We ran r2SCANh on Hf₂Sn₃S₆Se₄ (No. 156) (1 GPa) and found that its calculated smallest direct gap is 2.073 eV.
When MgZnO₂ (No. 123) (ε_[110] = -1.5%, uniaxial) is calculated with B3LYP, the calculated smallest direct gap is 5.099 eV. In the lab, MgZnO2 (alloy, P63mc) shows a band gap of 4.5 eV (film).
When Zn2Sb2O7 (C2/m) is calculated with AK13, the calculated smallest direct gap is 2.954 eV.
When Ag2CuPO4 (P1) (+1.6% uniaxial strain along [001]) is calculated with hybrid DFT (HSE06), the calculated smallest direct gap is 2.274 eV and the hole mass (harmonic mean over directions) is 2.491 m_e.
When Ga6AlAs7 (I-4m2) is calculated with evGW0@r2SCAN, the calculated smallest direct gap is 1.607 eV.
When the cotunnite lead chloride(100) surface (7.7 Å thick film) is calculated with TPSS, the calculated smallest direct gap is 3.721 eV. Measurements on bulk PbCl2 (orthorhombic, Pnma) find a band gap of 4.86 eV (5 K, from n=1 and n=2 excitons, assumed hydrogenic, exciton series).
We ran DFT-PBEsol on monoclinic Ba₂BiTaO₆ (under biaxial strain of +3% in the (010) plane) and found that its calculated smallest direct gap is 2.361 eV. In experiments on Ba2BiTaO6 (R-3), the band gap is 3.2 eV (film, 40 nm, optical absorption).
When Zn₄SSe₃ (No. 215) is calculated with PBEsol0, the calculated smallest direct gap is 3.084 eV.
We ran HSE06+D3 on a 2D sheet of MgSnSi₂O₆ (parallel bilayer, Sn-on-Si stacking) and found that its calculated smallest direct gap is 3.768 eV and its binding energy of the two layers is 0.160 J/m².
When Li₂Pb₂S₃ (No. 12) is calculated with hybrid DFT (HSE06), the calculated smallest direct gap is 1.871 eV.
When BeCdHgSe₃ (No. 156) is calculated with M06-2X, the calculated smallest direct gap is 3.735 eV.
We ran DFT-PBEsol on Mg₂LaNbO₆ (No. 146) and found that its calculated smallest direct gap is 3.720 eV.